r²SCAN+rVV10 shifted to the HSE06 gap gives C17H13F4NOS (#2) a n (λ = 589 nm, E at 46° to b) of 1.62, a real part of the refractive index at 589 nm with the electric field 31° off the a axis of 1.87 and a 589 nm refractive index for polarization 50° off the c-axis of 2.00.
r2SCAN predicts that LaYScMg (#216) has a computed E_gap of 0.00 eV.
r²SCAN+rVV10 with HSE06 band edges predicts that a TbZn (111) [Pm-3m]/molybdenum diselenide (0001) [P6_3/mmc] Schottky contact (remark: this method failed a lab check: a barrier's change between two metals on one substrate; 4f levels left out) has an electron Schottky barrier of 0.416 eV and a hole Schottky barrier of 0.986 eV.
r2SCAN gives BaSrSbF (P4/nmm) a softest optical mode frequency at q = 0 (negative if unstable) of 31.07 cm-1, an ε∞ (isotropic average) of 5.905 and a direction-averaged n(0) of 2.430.
r2SCAN gives MgAu2Bi (#123) an Au 5d partial density of states at the Fermi level per eV per Au atom of 0.055, a Bi 6s partial density of states at the Fermi level per eV per Bi atom of 0.025 and a Bi 6p partial density of states at the Fermi level per eV per Bi atom of 0.46.
r2SCAN gives the (11-2) surface of BaSrY2Al2Ti2O12 (Cm) an E_surf of 1.38 J m⁻².
LDA predicts that MnNi3Ga2 (#164) (two-up, one-down spin sequence) has a D(E) averaged from about 0.4 eV below to about 0.4 eV above EF of 0.640 states/eV per atom, a spin polarization around the Fermi energy of -9.75 % and a maximum local spin moment of 3.039 μB.
r2SCAN predicts that tetragonal pentavanadium trisilicide has a root mean square atomic displacement (V, ∥ c, 298 K) of 0.063 angstrom, an rms vibrational amplitude of vanadium in a direction perpendicular to c at 298 K of 0.058 angstrom, a root mean square atomic displacement (Si, ∥ c, 298 K) of 0.071 angstrom and an rms vibrational amplitude of silicon in a direction perpendicular to c at 298 K of 0.060 angstrom.
HSE06 gives Cs3Cm(PO4)2 (P-3m1) a computed lowest direct bandgap of 6.32 eV and a computed band-gap energy (incl. SOC) of 5.60 eV.
r²SCAN+rVV10 gives Fm-3m Au(100) on Fm-3m GdSb(100) a W_sep of 1.82 J m⁻², a shortest nearest-neighbour distance across the interface of 2.64 angstrom and a contact potential difference (CPD) of 1.03 eV.
HSE06 + spin-orbit coupling gives holes in SrZrTeO6 (#163) a 300 K Seebeck coefficient when doped to 1e+18 carriers per cubic centimeter of 725 uV/K, a 300 K Seebeck coefficient when doped to 1e+19 carriers per cubic centimeter of 526 uV/K, a 300 K Seebeck coefficient when doped to 1e+20 carriers per cubic centimeter of 330 uV/K and a 300 K Seebeck coefficient when doped to 1e+21 carriers per cubic centimeter of 148 uV/K.
r2SCAN predicts that Cu2Ga (#166) (spin-restricted) has a formation energy of -0.06 eV/atom.
r2SCAN gives Ba2Sn3O8 (C2/m) an rms displacement of Ba along the a axis at 298 K of 0.081 angstrom, a b-axis RMS displacement of Ba at 298 K of 0.087 angstrom, a root mean square atomic displacement (Ba, ∥ c, 298 K) of 0.090 angstrom, an rms displacement of Sn along the a axis at 298 K of 0.076 angstrom, a b-axis RMS displacement of Sn at 298 K of 0.067 angstrom and a root mean square atomic displacement (Sn, ∥ c, 298 K) of 0.065 angstrom.
r2SCAN gives Sr2Pd3Zn6 (#189) an elastic stiffness constant C11 of 96.3 GPa, an elastic stiffness constant C12 of 51.3 GPa, an elastic stiffness constant C13 of 47.2 GPa, an elastic stiffness constant C33 of 79.9 GPa and an elastic stiffness constant C44 of 20.4 GPa.
r2SCAN predicts that a neutral H vacancy in CaAgRhH6 (F-43m) (72-atom cell, from the pure elements) has an energy of formation of 1.12 eV.
In the lab, MgSiO3 (Pbca) shows a refractive index of 1.67 (enstatite, single crystal, at 589 nm, mean index, natural gem mineral), an electronic permittivity of 2.66 (along c, 60 K, polarised infrared reflectance) and a size of the birefringence of 0.01 (enstatite, at 589 nm). r²SCAN shifted to the HSE06 gap predicts that enstatite (magnesium metasilicate) has a long-wavelength limit of the optical refractive index n∞ of 1.62, an optical dielectric constant of 2.64, a 589 nm refractive index of 1.64, a zero-frequency electronic birefringence Δn(0) of 0.003, a birefringence Δn at 589 nm of 0.003 and an Abbe no. of 82.
HSE06 predicts that LaScO2S (P4mm) has an optical dielectric constant of 4.39, an index of refraction of 2.10, a linear birefringence of 0.032, a sub-gap reflectivity R of 0.125 and an electronic polarisability of 11.6 Å³ per formula unit.
r²SCAN+rVV10 predicts that Mn2Zr3Se8 (C2/m) has an energy above the convex hull of 51 meV atom⁻¹, an E_coh of 4.90 eV/atom and a theoretical density of 5.34 g/cm^3.
r2SCAN predicts that LiTl(NO3)2 (#15) has a CBM effective mass of 4.10 mₑ.
r2SCAN predicts that CaYAuGa (#99) has a CIE 1976 lightness of 81, an a* coordinate in CIELAB color space of 0.00, a CIELAB b* of 9 and a CIELAB chroma of 9.
r2SCAN predicts that Y2Fe3Si5 (#128) has an elastic stiffness constant C11 of 309 GPa, an elastic stiffness constant C12 of 58.3 GPa, an elastic stiffness constant C13 of 77.9 GPa, an elastic stiffness constant C33 of 221 GPa, an elastic stiffness constant C44 of 113 GPa and an elastic stiffness constant C66 of 109 GPa.
vdW-DF-cx gives ordered Zn0.5Mg0.5 (#166) (remark: doubtful) a ⟨vF⟩ of 8.718 10⁵ m/s.
r2SCAN predicts that PuSn2 (#141) has a density of electronic states at εF of 0.95 per eV per atom.
r2SCAN gives Ag4ZnAl3 (#139) an optical dielectric constant (real part, 633 nm) of -22 and an imaginary part of the relative permittivity at 633 nm of 17.
r2SCAN predicts that La5FeAu2 (Pbam) has a density of electronic states at εF of 0.87 per eV per atom.
r2SCAN predicts that Na4(AsO4)(OH) (#62) has a max. phonon frequency of 3775 cm-1, a mean phonon frequency of 429 cm-1, a Debye temperature θD from the average phonon frequency of 823 K, a largest gap in the phonon spectrum of 2884 cm-1, a zero-point energy of 79.8 meV atom⁻¹ and a specific isochoric heat capacity cv at T = 298 K of 0.854 J/(g K).
r²SCAN with HSE06 band edges predicts that Sm at the Mg position in magnesium boron nitride (P4/mmm) (Wyckoff site 1a, (x, y, z) = (0, 0, 0), atomic chemical potentials minimizing the defect formation energy) (remark: further charges may be stable) has a defect formation energy E^f for a mid-gap Fermi level of 0.95 eV.
r²SCAN shifted to the HSE06 gap predicts that La3OS3 (Pnma) has a refractive index for 589 nm light polarised parallel to the a-axis of 2.09, a refractive index for 589 nm light polarised parallel to the b-axis of 1.93 and a nc(589 nm) of 1.80.
r2SCAN predicts that CoP4 (P21/c) has a formation energy of -0.31 eV/atom.
r2SCAN predicts that FrSbBrF3 (#2) has a m*_DOS (electrons) of 1.3 mₑ, a Nc at room temperature of 3.6e+19 per cm³, an energy difference between the first and second conduction bands of 0.64 eV, an effective hole mass of 6.9 mₑ, a hole density-of-states effective mass of 11 mₑ and a hole effective density of states (Nv) at room temperature of 9e+20 per cm³.
Measurements on MgZn2O3 (alloy, P63mc) find a band gap of 3.99 eV (film, optical transmission). HSE06 gives MgZn2O3 (#139) (+2.25% biaxial (001) strain at constant perpendicular cell length) a computed smallest direct gap of 4.034 eV.
r2SCAN predicts that YCo2CP (#63) has an elastic stiffness constant C44 of 72.8 GPa, an elastic stiffness constant C55 of 112 GPa and an elastic stiffness constant C66 of 102 GPa.